Formula & Symmetry & System & Functional & Remark & Result & measured \\
\hline
tetragonal SnPtMnO6 & P42nm & - & r2SCAN+U & - & me* (DOS) 1.9 mₑ; conduction-band effective DOS at 300 K 6.6e+19 per cm³; energy offset of the next same-spin conduction band 0.17 eV; hole mass 5.2 mₑ; valence-band density-of-states effective mass 7.0 mₑ; valence-band effective DOS at 300 K 4.6e+20 per cm³ & - \\
LiNbO3-type MgTiO3 & R3c & Ti on Mg's site & DD-RSH-CAM & further charges may be stable & (+/2+) level relative to the valence band maximum 4.06 eV; (+/2+) level's depth below the conduction band minimum 2.39 eV; (−/+) level relative to the valence band maximum 5.21 eV; (−/+) level's depth below the conduction band minimum 1.24 eV & - \\
tetragonal CuCoCa2N & P4/mmm & - & r2SCAN & - & interband part of Im ε(ω) at a photon energy of 0.5 eV 32; interband part of Im ε(ω) at a photon energy of 0.75 eV 15; interband part of Im ε(ω) at a photon energy of 1 eV 16; interband part of Im ε(ω) at a photon energy of 1.25 eV 18; interband part of Im ε(ω) at a photon energy of 1.5 eV 15; interband part of Im ε(ω) at a photon energy of 2 eV 13 & - \\
alpha-quartz silica & - & carbon-vacancy pair (C_Si–V_Si) & HSE06 & the host may rearrange around C_Si–v_Si(-1); C_Si–v_Si can rearrange into a lower defect & magnetic moment (q = -1) 1 μB & - \\
rhombohedral Mg2SeTe & R-3m & - & PBEsol & - & frequency of the lowest Γ-point optical mode (negative values denote imaginary frequencies) 78.79 1/cm; ⟨ε∞⟩ 7.940; mean long-wavelength refractive index 2.818 & - \\
niobium gallium carbide MAX phase & P63/mmc & - & r2SCAN & - & G 112 GPa; elastic modulus 280 GPa; Poisson ratio 0.25; mass per unit volume 7.69 g/cc; bulk modulus of elasticity 188 GPa; elastic anisotropy index Aᵁ 0.36 & density 7.73 g/cm³ (theoretical density from lattice parameters) \\
cubic boron nitride & F-43m & - & r2SCANh & - & cell volume per atom 5.8 A^3/atom & volume 5.91 Å³/atom (diffraction) \\
FeCl2F6 & R-3 & - & optB88-vdW+SOC & - & highest spin moment of any atom 2.216 μB; largest orbital moment magnitude on any atom 0.100 μB & - \\